DFT results

Calculations on Y4ZrSi3 (P-31m) with DFT-r2SCAN yield an ω$_{p}$ of 2.08 eV, an RMS Fermi velocity of 2.80 ×10⁵ m/s, a resistivity–mean free path product (ρλ) of 34.4 ×10⁻¹⁶ Ω m², a plasma frequency along the direction where it is lowest of 1.82 eV, a maximum plasma frequency of 2.21 eV and a resistivity–mean free path product along the best axis of 30.9 ×10⁻¹⁶ Ω m². Calculations on ZnMoO4 (P21/c) (-1.5% biaxial strain in the (001) plane, other dimensions held) with DFT-PBEsol yield a mean high-frequency relative permittivity of 2.461 and a direction-averaged n(0) of 1.569. With DFT-r2SCAN, we obtain for NaNiIO$_{6}$ (P312) a mean atomic volume of 12.2 A^3/atom. Calculations on AgIr2S4 (Fd-3m) with DFT-r2SCAN yield an absorption cross section per unit volume of a small sphere in water from 400 to 700 nm of 6.7 μm²/μm³ and an absorption cross section per unit volume of a small sphere in water from 700 to 1350 nm of 7.8 μm²/μm³. With PBEsol ΔSCF, scaled to measurement, we obtain for Gd$_{2}$LuMg$_{2}$Si$_{3}$O$_{11}$N (I$\bar{4}$) a predicted lowest Ce³⁺ 4f → 5d excitation energy of 2.05 eV. With r2SCAN+rVV10, we obtain for BaYb$_{2}$Sb$_{2}$ (P$\bar{3}$m1) an unscreened intraband plasma energy of 0.99 eV, a minimum unscreened plasma energy over polarizations of 0.83 eV, a lowest volume plasmon energy E$_{p}$ of 10.14 eV, an opaque-surface solar absorptance α$_{sol}$ of 73 %, a light transmittance τ$_{v}$ of a 10 nm layer of 57 % and a bandwidth of hyperbolic dispersion of 0.00 eV. Calculations on Y2AuN (Cmcm) with DFT-r2SCAN yield a total magnetic moment per atom of 0.12 μ_B/atom. With DFT-PBEsol, we obtain for In substituting for Pt (next to 3 S and 3 Se) in a sheet of VPt3S4Se4 (1 in 9) a substitution energy of 0.03 eV.